First-principles data

HSE06+D3 gives Cu2HgSiTe4 [I-42m] a theoretical VBM–CBM gap of 0.95 eV. GGA-PBEsol gives monoclinic VLiO₃ [C2/c] a theoretical VBM–CBM gap of 3.04 eV. As measured, it has a band gap of 3.1 eV (powder, 295 K, diffuse reflectance). HSE06+D3 predicts that C2H12N12O4 [C2/c] has a theoretical VBM–CBM gap of 3.50 eV. r²SCAN+D3(BJ) predicts that C₂H₃N [P2₁/c] has a theoretical VBM–CBM gap of 7.13 eV. r²SCAN+rVV10 gives sulvanite-type Cu3VTe4 [P-43m] a theoretical VBM–CBM gap of 0.73 eV. HSE gives Sn₄PbTe₅ [R3̄m] a theoretical VBM–CBM gap of 0.41 eV. an optimally tuned hybrid with spin-orbit coupling predicts that chalcopyrite GaCuSe₂ [I4̄2d] has a theoretical VBM–CBM gap of 1.44 eV. Experimentally, it has a band gap of 1.68 eV (chalcopyrite, 300 K). sX-LDA predicts that La₂AsSe [P4/mmm] has a theoretical VBM–CBM gap of 0.00 eV. HSE predicts that CrV₇ [I4/mmm] (-1.5% biaxial strain in the (001) plane) has a theoretical VBM–CBM gap of 0.00 eV. r²SCAN+D4 gives GaInZnS₄ [I4̄] a theoretical VBM–CBM gap of 2.24 eV. r²SCAN gives Ce4PdGa12 [Im-3m] a theoretical VBM–CBM gap of 0.00 eV. HSE12 gives TaCrMo4C4 [P2/m] a theoretical VBM–CBM gap of 0.00 eV. r²SCAN gives Al₄In₂P₃Sb₃ [P3m1] (-3% biaxial strain in the (11-20) plane, other dimensions held) a theoretical VBM–CBM gap of 0.00 eV. HSE gives Cu6OF11 [P1] a theoretical VBM–CBM gap of 1.98 eV. HISS+SOC gives NbAlBa₂O₆ [Fm3̄m] (at 1.5 GPa) a theoretical VBM–CBM gap of 5.20 eV. HSE predicts that Ba4CrSn3O12 [Im-3m] has a theoretical VBM–CBM gap of 2.31 eV. r²SCAN+D3(BJ) predicts that ordered Al₀.₂₅In₀.₇₅Se [Cm] (P1 order with 0% unlike pairs) (remark: doubtful: a label or description may not fit the structure that was computed) has a theoretical VBM–CBM gap of 1.08 eV. r²SCAN+D3(BJ) predicts that Ta2V2AlSn [C2/m] has a theoretical VBM–CBM gap of 0.00 eV. r²SCAN gives the (101) surface of BaIn2Te4 [P4/nbm] (13.6 Å film) a theoretical VBM–CBM gap of 1.35 eV. HSEsol+SOC gives Sn₃InLu₂O₆ [C2/m] (-1% biaxial strain in the (010) plane) a theoretical VBM–CBM gap of 0.00 eV. DD-RSH-CAM predicts that NbCuO₃ [C2/m] (+1.5% biaxial strain in the (100) plane) has a theoretical VBM–CBM gap of 3.09 eV. In experiments on unstrained NbCuO3 (monoclinic, C2/m), the band gap is 2.0 eV. HSE gives C₇H₉Br₄NTi [Aea2] a theoretical VBM–CBM gap of 3.29 eV. GGA-PBEsol gives Ag₂ScNaCl₆ [R3] (+1.5% biaxial strain in the (0001) plane, other dimensions held) a theoretical VBM–CBM gap of 2.54 eV. r²SCAN gives Al₂CuRh₃ [P3̄m1] a theoretical VBM–CBM gap of 0.00 eV. r²SCAN predicts that In₃Ag₂IrMg₃ [P6̄2m] has a theoretical VBM–CBM gap of 0.00 eV. BEEF-vdW gives Ni₂Pt₇ [P3̄1m] (at 5 GPa) a theoretical VBM–CBM gap of 0.00 eV. r²SCAN predicts that PdTlRbF₃Br [Pm] (-2% biaxial strain in the (001) plane) has a theoretical VBM–CBM gap of 1.57 eV. HSE gives MnZnLi₂Cl₆ [R3] a theoretical VBM–CBM gap of 4.95 eV. HSE gives Sr3YCoO6 [R-3c] a theoretical VBM–CBM gap of 4.33 eV. HSE gives TmNaGeO₄ [Pnma] (remark: 4f levels left out) a theoretical VBM–CBM gap of 5.55 eV. GW (G₀W₀@PBEsol) gives Cu₄Ga₃YO₈ [C2/m] a theoretical VBM–CBM gap of 2.04 eV. r²SCAN gives ZnNi₃La₂Si₄ [P4̄m2] a theoretical VBM–CBM gap of 0.00 eV.